* niobium metal (Im3̄m, cubic): DFT-LDA near-Fermi-level density of states (DOS, window half-width ≈ 0.2 eV) 1.467 states/eV per atom, average vF 5.775 10⁵ m/s, directionally averaged bare plasma frequency 9.523 eV, direction-averaged ρλ 3.813 10⁻¹⁶ Ω m² [experiment: plasma energy 7.21 eV (from infrared Drude fit, optical), product of resistivity and mean free path 3.7 10⁻¹⁶ Ω m² (the empirical constant of Goodman and Kuhn)]
* rubidium tetrahydroborate (P4₂/nmc, tetragonal), gap: G0W0: the Bethe-Salpeter equation (on r²SCAN's bands, from G0W0's gap) calculated first bright exciton energy (based on the G0W0 gap) 8.16 eV
* marcasite-type osmium diphosphide, temperature: 300: r²SCAN r2SCAN-BTE phonon thermal conductivity at room temperature, maximised over all directions 40.38 W m⁻¹ K⁻¹, r2SCAN phonon thermal conductivity κph in the direction of poorest heat conduction at room temperature 37.70 W m⁻¹ K⁻¹, maximum-to-minimum directional phonon thermal conductivity ratio at room temperature from the r²SCAN functional 1.1, directionally averaged lattice thermal conductivity κl at room temperature for a monoisotopic composition (Peierls–Boltzmann equation, r2SCAN) 39.79 W m⁻¹ K⁻¹, r2SCAN average phonon linewidth-to-frequency ratio at room temperature 0.5 %, fraction of the phonon thermal conductivity carried by interband tunneling at room temperature (r2SCAN BTE) 0.0 %
* Cu2WSe4 (I-42m): r²SCAN+rVV10 mass density 6.33 g/cc, cohesive energy Ec 4.29 eV atom⁻¹
* RbKTe (P4/nmm): r²SCAN+rVV10 cell volume per atom 43.2 Å3/atom
* Mn₄FeGe (I4₁/amd, tetragonal), double counting: fixed, kelvin: 600: PBEsol+DMFT at 600 K with a fixed double counting share of the density of states projected onto magnetic ions at the poorer gap edge in dynamical mean-field theory (0 if there is no gap or a wide band sets it) 0.0 %
* Hg2Zn2(SO4)3 (C2/c): r²SCAN+rVV10 formation energy per atom -1.37 eV atom⁻¹
* Os2VGa (Fm-3m): GGA-PBE shear modulus 123 GPa, Young's modulus (Y) 320 GPa
* Ni₂NbSe₃ (P2₁/m, monoclinic): r²SCAN+rVV10 mass density 6.45 g/cc, E_compound − E_competing phases 17 meV atom⁻¹, cohesive energy Ec 4.74 eV atom⁻¹, D(EF) 0.59 per eV per atom
* HB3O5 (Pca21): G0W0@r²SCAN calculated lowest direct G₀W₀ quasiparticle gap including SOC 11.51 eV, calculated difference between the direct and fundamental band gaps (G0W0+SOC) 0.00 eV
* LAU-framework SiO₂ at a temperature of 380 K and a pressure of 3 bar: PBE-D3(BJ) energy relative to the quartz analog 11.5 kJ/mol per T
* hcp Sr (P63/mmc): r²SCAN (ρλ)_ab 35.98 10⁻¹⁶ Ω m², c-axis resistivity–mean free path product 19.82 10⁻¹⁶ Ω m²
* C40 chromium disilicide (P6₂22, hexagonal): SevenNet-l3i5 (machine-learned potential) formation energy per atom -0.39 eV atom⁻¹ [experiment: formation enthalpy -23.1 kcal/mol (298 K)]
* KNaLu2Te4 (R-3m): HSE calculated E_gap 1.94 eV
* K₂LiFe₃Se₄ (C2/c, monoclinic): r²SCAN maximum local magnetic moment 3.24 μB, saturation magnetization 0.00 T, lowest energy among non-FM spin configurations, referenced to FM -42 meV per magnetic atom
* zincblende indium(III) arsenide (F4̄3m, cubic), (110) face: r²SCAN+rVV10 surface ionization energy 5.10 eV [experiment: surface ionisation energy 5.37 eV (single crystal, (110) face, 1x1 surface)]
* AlSCl (Iba2, orthorhombic): r²SCAN+rVV10 cell volume per atom 24.6 Å3/atom
* ordered Cd₀.₅Hg₀.₅S (P4̄m2, tetragonal): DFT-LDA cell volume per atom 24.3 Å3/atom
* caesium tetrachloroferrate(III) (Ama2, orthorhombic): r²SCAN+U+rVV10 calculated smallest valence-to-conduction band separation at the same k-point 2.80 eV
* Sr₂TiGe₂O₈ (P4bm, tetragonal): r²SCAN cell volume per atom 14.8 Å3/atom
* fluorite cadmium(II) fluoride (Fm3̄m, cubic), fixed HgF₂ cell: optB88-vdW isotropic shear modulus μ (Hill approximation) 24.10 GPa, Young's modulus (Voigt–Reuss–Hill average) 64.96 GPa, elastic constant C11 138.2 GPa, elastic constant C12 37.78 GPa, elastic constant C44 14.01 GPa [experiment: unstrained CdF2 (Fm-3m): C12 66.7 GPa; unstrained CdF2 (cubic, Fm-3m): C11 184 GPa; unstrained CdF2 (fluorite, Fm-3m): shear modulus 32.62 GPa (295 K, Hill average of single-crystal constants, ultrasonic pulse), C44 21.7 GPa (single crystal, 300 K, ultrasonic)]
* B2 iron monoaluminide, under biaxial strain of +1% in the (110) plane: MEAM (force field) cell volume per atom 12.6 Å3/atom [experiment: unstrained FeAl (Pm-3m): volume 12.32 Å³/atom (diffraction)]
* YCuTe₂ (P3m1, trigonal): r²SCAN+rVV10 shear modulus 27 GPa, Young's modulus (Y) 69 GPa
* metallic lithium (Im3̄m, cubic), under biaxial strain of -4.5% in the (001) plane: WC (ρλ)_ab 9.359 10⁻¹⁶ Ω m², c-axis resistivity–mean free path product 9.412 10⁻¹⁶ Ω m², strain energy -0.454 meV atom⁻¹, avg. in-plane stress (+ = tension) 0.139 GPa